{"compound": "CoPdO₂ delafossite", "method": "r2SCAN meta-GGA", "resistivity ρ at 300 K [μΩ cm]": 4.9, "observed": "resistivity 1070 μΩ cm (single crystal, along c, 300 K)"}
{"compound": "ZnGaInO₄", "space_group": "P2/m", "system": "nitrogen–lithium complex (N_{O}–Li_{Zn}), an ordered alloy", "method": "HSE06 hybrid DFT", "remark": "Li_Zn–N_O(+4) has rearranged away from the named sites; Li_Zn–N_O(+4) may not be converged", "net spin magnetic moment ms at defect charge +4 [μ_B]": 0}
{"compound": "NpCoPb₂O₈", "space_group": "Cmmm", "method": "r2SCAN shifted to the HSE06 gap", "a-axis refractive index at 589 nm": 3.20, "b-axis refractive index at 589 nm": 2.77, "index of refraction along c at a wavelength of 589 nm": 2.74}
{"compound": "Ti₂PuBaO₆", "space_group": "P4/mmm", "method": "r2SCAN+U", "net magnetic moment μ [μB per atom]": 0.60}
{"compound": "C₁₈H₈O₂S₂", "space_group": "P2₁/c", "method": "r2SCAN+rVV10", "average Bader volume of C [Å^3]": 10.0, "average Bader volume of H [Å^3]": 5.7, "average Bader volume of O [Å^3]": 16.1, "average Bader volume of S [Å^3]": 24.2}
{"compound": "MgLaRbS₃", "space_group": "Cmcm", "method": "r2SCAN+rVV10 shifted to the HSE06 gap", "direct absorption onset at α = 1 μm⁻¹ [eV]": 4.04, "calculated onset energy in excess of the band gap Eg [eV]": 0.18, "direct absorption onset at α = 10 μm⁻¹ [eV]": 4.34, "absorption coefficient at 589 nm from direct transitions [per μm]": 0.00, "theoretical maximum power conversion efficiency of a 0.5 μm thick solar cell from direct absorption [%]": 0.0}
{"compound": "ordered InPSe₁.₅S₂.₅", "space_group": "P2₁", "method": "HSE06+D3", "cell volume per atom [Å³/atom]": 24.4}
{"compound": "BaZn₂P₂O₈", "space_group": "P2₁/c", "method": "r2SCAN meta-GGA", "K0 [GPa]": 62}
{"compound": "ordered CaSe₀.₂₅S₀.₇₅", "space_group": "P4/mmm", "system": "electrons", "method": "HSE06 with spin–orbit coupling", "absolute Seebeck coefficient S(T = 600 K) at doping level N = 1e+18 cm⁻³ [μV/K]": -583, "absolute Seebeck coefficient S(T = 600 K) at doping level N = 1e+19 cm⁻³ [μV/K]": -386, "absolute Seebeck coefficient S(T = 600 K) at doping level N = 1e+20 cm⁻³ [μV/K]": -196, "absolute Seebeck coefficient S(T = 600 K) at doping level N = 1e+21 cm⁻³ [μV/K]": -62}
{"compound": "Kr", "space_group": "P6₃/mmc", "system": "+2% uniaxial strain along [1-100]", "method": "DFT-LDA", "calculated minimum direct band gap [eV]": 6.817, "observed": "unstrained Kr (solid, Fm-3m): band gap 11.7 eV"}
{"compound": "PtRh₁₄Co", "space_group": "Amm2", "method": "r2SCAN meta-GGA", "size of the spin moment per cobalt atom with spin-orbit interaction included [μ_B]": 2.26}
{"compound": "Ga₃Ir₂Ca", "space_group": "Cmcm", "method": "r2SCAN meta-GGA", "(ρλ)_max (worst transport axis) [×10⁻¹⁶ Ω m²]": 22.1}